tetragonal MgTi2W (space group No. 123) by r2SCAN (remark: without LO-TO splitting) => highest-frequency Γ mode without LO–TO splitting 293 cm⁻¹
Fe5Ru (space group C2/m) by PBEsol (remark: without LO-TO splitting) => highest-frequency Γ mode without LO–TO splitting 320 cm⁻¹
CaNi3ZnAl (space group P2/m) by MACE-MPA-0 (machine-learned potential) (remark: without LO-TO splitting) => highest-frequency Γ mode without LO–TO splitting 322 cm⁻¹
trigonal ZrP2O6F2 (space group No. 164) by SevenNet-0+D3(BJ) (machine-learned potential) (remark: without LO-TO splitting) => highest-frequency Γ mode without LO–TO splitting 1086 cm⁻¹
monoclinic Ag2Cu3NiSn2 (space group No. 6) by PET-OMat-S (machine-learned potential) (remark: without LO-TO splitting) => highest-frequency Γ mode without LO–TO splitting 195 cm⁻¹
monoclinic Hf2SnSSe5 (space group No. 8), +3% uniaxial strain along [010], other dimensions held by rVV10 (remark: without LO-TO splitting) => highest-frequency Γ mode without LO–TO splitting 272 cm⁻¹
tetragonal ordered Sc0.6Ga0.2Al0.2N (space group No. 107) by PBEsol (remark: without LO-TO splitting) => highest-frequency Γ mode without LO–TO splitting 753 cm⁻¹
rock-salt GaN (space group Fm-3m), -2% biaxial strain in the (111) plane by r2SCAN (remark: without LO-TO splitting) => highest-frequency Γ mode without LO–TO splitting 300 cm⁻¹ [experimental value: unstrained GaN (F-43m): highest zone-centre phonon 552 cm⁻¹]